First-principles data

LiCu3HfSe4 (space group P-43m) by r2SCAN → calculated E_gap 1.96 eV
Zn₃Sn₂O₇ (space group No. 36) by r2SCAN → density of states effective mass for electrons 0.21 m_0, effective density of states at the conduction band edge at 300 K 2.5e+18 per cm³, energy of the next conduction band above the lowest one 2.73 eV, effective mass of a hole (m*h) 2.7 m_0, effective hole mass for density of states calculations 4.2 m_0, hole effective density of states (Nv) at 300 K 2.2e+20 per cm³
delafossite AgAlO₂ (space group No. 166), point defect Si_Al by r2SCAN with HSE06 band edges (remark: further charges may be stable) → donor level (+/0) above Ev 2.73 eV, donor level (+/0) below Ec 0.07 eV
ordered Mg₀.₅Zn₀.₅O (space group No. 26), point defect Hᵢ by DD-RSH-CAM → transition level (+/−) above Ev 5.15 eV, transition level (+/−) below Ec 0.59 eV
BiSbAs (space group Cm) by HSE06 → calculated E_gap 0.00 eV
Y₃SnTe₂ (space group No. 15) by r2SCAN+rVV10 → CIE L* 67, CIE 1976 a* coordinate -2, b* coordinate in CIELAB colour space 1, chroma in the CIE L*a*b* colour space 2
Ima2 Sr2In2O5(100) on I-42d CuGaSe2(101) by r2SCAN+rVV10 with HSE06 band edges → ΔEv (Sr₂In₂O₅ relative to CuGaSe₂) -0.784 eV, ΔEc (Sr₂In₂O₅ relative to CuGaSe₂) 0.150 eV
KNaTeO3·3H2O (space group P31c), at 300 K by r2SCAN → ω at 50% κph accumulation (100 nm grains) 42 cm^-1
ZrTiGa (space group P4/nmm) by r2SCAN → volume per atom 18.7 A^3/atom
Co₂Ni₃ (space group No. 139) by r2SCAN → 11 component of the elastic stiffness tensor in Voigt notation 439 GPa, 12 component of the elastic stiffness tensor in Voigt notation 71.0 GPa, 13 component of the elastic stiffness tensor in Voigt notation 164 GPa, 33 component of the elastic stiffness tensor in Voigt notation 333 GPa, 44 component of the elastic stiffness tensor in Voigt notation 147 GPa, 66 component of the elastic stiffness tensor in Voigt notation 26.4 GPa
ordered Fe₃Sn₀.₅Ge₀.₅ (space group No. 123), cell parameters taken from Fe₆AlGe by r2SCAN → average DOS within approximately ±0.2 eV of the Fermi level 0.440 states/eV per atom, spin polarisation in the vicinity of the Fermi level -3.95 %, maximum local spin moment 2.653 μ_B
rutile IrO₂(100)/orthorhombic Ag₂GeO₃(011) interface by r2SCAN+rVV10 (remark: this method failed a lab check: work of separation) → work of separation (WoS) 1.89 J/m²
Zr₃Co₂In₃ (space group No. 189) by r2SCAN → maximum local magnetic moment 1.32 μ_B, Js 0.00 T, magnitude of the spin polarisation P at the Fermi energy 0.00 %, ferromagnetic stabilization energy relative to the lowest competing magnetic order -96 meV per magnetic atom
Pb₄Hf₃O₁₀ (space group No. 139) by r2SCAN → hole conductivity effective mass (directional harmonic mean) 0.633 m_0
TaPdNi₂Ge₂ (space group No. 99) by r2SCAN → volume per atom 14.0 A^3/atom
LiO (space group No. 187) by HSE06 → calculated E_gap 4.10 eV; vs experiment: LiO (P63/mmc): optical gap = 3.0 eV (powder, 295 K, UV/Vis diffuse reflectance)